First-principles data

| Formula | Symmetry | System | Method | Remark | Result | experimental value |
|---|---|---|---|---|---|---|
| CaPd6As4 | P-6m2 | neutral Pd vacancy (11-fold site), 33-atom cell, from the pure elements | PET-OMAD-S (machine-learned potential) | - | energy of formation 0.92 eV | - |
| Li5Zn2Al2 | P-3m1 | - | r²SCAN | - | imaginary dielectric function ε_2 (interband only) at 0.5 eV 62; imaginary dielectric function ε_2 (interband only) at 0.75 eV 18; imaginary dielectric function ε_2 (interband only) at 1 eV 9.9; imaginary dielectric function ε_2 (interband only) at 1.25 eV 7.3; imaginary dielectric function ε_2 (interband only) at 1.5 eV 9.7; imaginary dielectric function ε_2 (interband only) at 2 eV 5.1 | - |
| MgScPt | Cmcm | (001) in-plane biaxial strain of -4.5% | HSE06 | - | average DOS within approximately ±0.2 eV of the Fermi level 0.475 states/eV per atom; E_strain 46.19 meV/atom; ⟨σ_∥⟩ (tension positive) -8.826 GPa | - |
| HfTa2 | P63/mmc | - | r²SCAN | - | mean Hf Bader volume 16.4 Å3; mean Ta Bader volume 21.3 Å3 | - |
| TiPdAl5 | P4/mmm | - | r²SCAN | - | principal EFG component V_zz at the Ti site -1.24 ×10²¹ V/m²; titanium electric field gradient (EFG) asymmetry parameter 0.00; modulus of the titanium nuclear quadrupole coupling e²Qq/h 7.39 MHz; maximum titanium nuclear quadrupole resonance (NQR) frequency 1.58 MHz; principal EFG component V_zz at the Pd site 2.36 ×10²¹ V/m²; palladium electric field gradient (EFG) asymmetry parameter 0.00 | - |
| LaY2Co9 | R-3m | - | r²SCAN | - | magnetization 0.78 T; Fermi-level spin polarization -50 % | - |
| In8As7P | F-43m | arsenic on the indium site (AsIn), 16e (0.13, 0.13, 0.13), under optimal growth conditions for forming this defect | r2SCAN+rVV10 with HSE06 band edges | further charges may be stable | energy of defect formation with the Fermi level at the gap centre 1.02 eV | - |
| calcite-type InBO3 | - | silicon incorporated on the boron sublattice (SiB) | DD-RSH-CAM | - | ε(0/+) − E_v 5.68 eV; E_c − ε(0/+) 0.71 eV; ε(−/0) − E_v 6.20 eV; E_c − ε(−/0) 0.20 eV | - |
| Hf2ZrTaW4Si4 | Aem2 | 2/2 SL | PBEsol | - | average DOS within approximately ±0.4 eV of the Fermi level 0.657 states/eV per atom | - |
| MgAu5Ge | P4/mmm | - | r²SCAN | - | modulus of the germanium nuclear quadrupole coupling e²Qq/h 26.8 MHz; maximum germanium nuclear quadrupole resonance (NQR) frequency 4.47 MHz | - |
| TiNb2 | C2/m | - | r²SCAN | - | ε′(633 nm) -7.3; ε″(633 nm) 21 | - |
| CsVO(SO4)2 | P21/c | - | r²SCAN | - | energy above hull (E_hull) 0.0 meV/atom; cohesive energy of the solid 4.70 eV/atom; theoretical density 3.18 g/cm3 | - |
| PdPt3B2 | Pm | - | r²SCAN | - | elastic stiffness C44 46.7 GPa; elastic stiffness C55 118 GPa; elastic stiffness C66 60.9 GPa; elastic stiffness C15 15.4 GPa; elastic stiffness C25 9.2 GPa; elastic stiffness C35 15.1 GPa | - |
| amorphous Si at 2.262 g/cm³ | - | - | r2SCAN+rVV10 | a learned potential made the glass | pressure -0.8 GPa | - |
| NiPtRhO6 | P-31c | - | r2SCAN+U | - | PDOS(E_F) of nickel 3d orbitals per eV per atom of Ni 0.11; PDOS(E_F) of platinum 5d orbitals per eV per atom of Pt 0.42; PDOS(E_F) of rhodium 4d orbitals per eV per atom of Rh 0.72; PDOS(E_F) of oxygen 2p orbitals per eV per atom of O 0.29 | - |
| CuBe2GaTe4 | I-42m | - | r2SCAN and r2SCAN+rVV10 | signs depend on the cell's orientation | optical-phonon contribution to the Pockels tensor element r63 -0.08 pm/V; optical-phonon contribution to the Pockels tensor element r41 0.02 pm/V | - |
| Ca2HfO4 | Pbam | F on O's site, site 4h at 0.14 0.81 0.5, in the growth that favours it most | r2SCAN with HSE06 band edges | further charges may be stable | energy of defect formation with the Fermi level at the gap centre -1.06 eV | - |
| 2H-MoS2 | P63/mmc | vacancy–chlorine complex (VMo–ClS) | HSE06 | Cl_S–v_Mo(-3) may not be converged; shallow levels aren't counted | lowest stable q -3 e | - |
| Cu2MgSnS3Se | Cc | lattice fixed to that of Cu2CdSnS3Se | HSE06 | - | computed E_gap 0.00 eV | - |
| trigonal La2O3(01-11) covered by tetragonal Nd2O2Te(101) | - | - | r2SCAN+rVV10 | - | work of separation 1.21 J m-2; shortest film–substrate distance 2.39 angstrom; dipole-induced potential shift at the interface -0.0525 eV | - |
| CaSnO3 | R-3 | - | r²SCAN | - | computed E_gap 3.79 eV | band gap 4.4 eV (powder, optical absorption) |
| NaSrBi | F-43m | - | RPA@r2SCAN | - | formation energy per atom -0.84 eV/atom | - |
| Cd2GeSiAs4 | I-4 | - | HSE06+SOC | - | thermopower S (undoped, a direction, 600 K) -588 μV/K; thermopower S (undoped, a direction, 900 K) -391 μV/K; c-axis Seebeck coefficient α_c (undoped, T = 600 K) -507 μV/K; c-axis Seebeck coefficient α_c (undoped, T = 900 K) -359 μV/K | - |
| Li2PdP2O7 | Imma | - | r²SCAN | - | mass-specific isochoric heat capacity at 298 K 0.657 J/g·K | - |
| Fm-3m Au(111) on Pna21 LiB3O5(100) | - | - | r2SCAN+rVV10 | - | shortest film–substrate distance 2.83 angstrom; dipole-induced potential shift at the interface 0.482 eV | - |
| RbK2AgBr4 | Cmcm | - | r2SCAN+rVV10 | - | DOS effective mass m_d* of the conduction band 0.44 m_0; CB effective density of states at 300 K 7.2e+18 per cm³; energy of the next conduction band above the lowest one 0.34 eV; effective mass (holes) 3.0 m_0; valence-band density-of-states effective mass 3.8 m_0; effective density of states at the valence band edge at 300 K 1.9e+20 per cm³ | - |
| C8H9F8N4NiP | P4/nmm | - | r2SCAN+rVV10 | - | Néel temperature 26 K; molecular-field ordering temperature 40 K; asymptotic Curie temperature -40 K; magnon band width 10 meV; max. magnon speed 7.9 km/s; slowest spin-wave velocity v_sw 4.5 km/s | - |
| Ba5Cr5O14 | P-3m1 | - | r2SCAN+U | - | theoretical density 5.71 g/cm3; E_compound − E_competing phases -1 meV/atom | - |
| Y2AuGe2 | P4/mbm | - | r²SCAN | - | lightness (L*) 76; CIELAB red-green coordinate a* -1; b* coordinate in CIELAB colour space 3; CIELAB chroma C* 3 | - |
| Rb2Li14Pb3O14 | Immm | Cr on Li's site, site 8l at 0 0.35 0.27 | r2SCAN with HSE06 band edges | further charges may be stable | ε(0/+) − E_v 2.72 eV; E_c − ε(0/+) 0.71 eV | - |
| TiMn2P12 | C2/c | - | r²SCAN | - | elastic stiffness C44 98.8 GPa; elastic stiffness C55 129 GPa; elastic stiffness C66 111 GPa; elastic stiffness C15 9.9 GPa; elastic stiffness C25 10.4 GPa; elastic stiffness C35 -11.8 GPa | - |
| CoTiRhSe4(010) slab | Cm | d_slab = 7.0 Å | r²SCAN | - | mean NN distance 2.405 angstrom; slab thickness d between the centres of the outermost atoms 5.981 angstrom; minimum interatomic distance 2.370 angstrom | - |